First-principles data

formula; space group; system; functional; remark; result; expt.
monoclinic Li2SnS3; C2/c; -; DFT-r2SCAN; -; "G 33.2 GPa; Young modulus 80.2 GPa; Poisson's ratio σ 0.21; theoretical density 3.47 g cm⁻³; modulus of hydrostatic compression 45.4 GPa; elastic anisotropy index Aᵁ 0.31"; density = 3.507 g/cm³ (monoclinic, X-ray density)
α-alumina; -; defect pair of a C atom occupying an Al lattice site and a Zr atom occupying an Al lattice site; DFT-r2SCAN; "C_Al–Zr_Al(-3) has rearranged away from the named sites; the host may rearrange around C_Al–Zr_Al(-3); the host may rearrange around C_Al(-3)"; E_bind for (C_Al-Zr_Al)′′′ formed from C_Al′′′ + Zr_Al× (> 0 is attractive) 2.94 eV; -
orthorhombic Bi2CuScS5; Cmc21; -; r²SCAN shifted to the HSE06 gap + spin-orbit coupling; -; "refractive index n along [100] at λ = 589 nm 3.74; refractive index at 589 nm for light polarized along b 3.57; c-axis refractive index at 589 nm 3.64"; -
monoclinic K2U2ZrSe6; C2/m; -; r²SCAN+rVV10; -; "μ_0M_s 0.21 T; spin polarization at EF 100 %"; -
triclinic YPtAg; P-1; -; DFT-r2SCAN; -; "hyperbolic bandwidth 0.00 eV; mean ε2 over 800–2500 nm (interband only, no Drude term) 30"; -
triclinic C4H9NaO7; P-1; mobile electrons; r²SCAN + spin-orbit coupling; -; "Seebeck coefficient α for a doping density of 1e+18/cm³ at 600 K -712 μV/K; Seebeck coefficient α for a doping density of 1e+19/cm³ at 600 K -513 μV/K; Seebeck coefficient α for a doping density of 1e+20/cm³ at 600 K -314 μV/K; Seebeck coefficient α for a doping density of 1e+21/cm³ at 600 K -113 μV/K"; -
rutile tin dioxide; -; -; DFT-r2SCAN; -; "elastic stiffness constant C11 254 GPa; elastic stiffness constant C12 174 GPa; elastic stiffness constant C13 152 GPa; elastic stiffness constant C33 438 GPa; elastic stiffness constant C44 99.5 GPa; elastic stiffness constant C66 205 GPa"; C11 = 261.7 GPa (single crystal), C12 = 177.2 GPa (single crystal), C13 = 156 GPa (single crystal, ultrasonic pulse superposition), C33 = 449.6 GPa (single crystal), C44 = 103.7 GPa (single crystal), C66 = 207.4 GPa (cassiterite (rutile structure), 298 K)
zinc-blende ZnS; -; migration of the Li interstitial, +1 charge state; DFT-r2SCAN; this method missed its lab check; Em (3D) 0.59 eV; -
YSF(0001) deposited on CdCl2(0001); -; -; r²SCAN+rVV10; -; "ideal work of separation 0.301 J/m2; minimum interfacial distance 3.05 Å; potential step due to the interface dipole 0.643 eV"; -
β-MgCl2; P-3m1; -; r²SCAN+rVV10; -; "distance to the convex hull 0.0 meV atom⁻¹; E_coh 3.71 eV per atom; theoretical density 2.39 g cm⁻³"; "MgCl2 (R-3m): cohesive energy = 245.69 kcal/mol (single crystal, 0 K); MgCl2 (chloromagnesite, R-3m): density = 2.333 g/cm³ (298 K, X-ray diffraction)"
cubic Mg4InNbO8; F-43m; -; TPSSh; -; calculated VBM–CBM gap 4.15 eV; -
IrN2; P21/c; As substituting for N (site 1 of 2), 1 in 32; DFT-r2SCAN; -; ΔE_sub 2.07 eV; -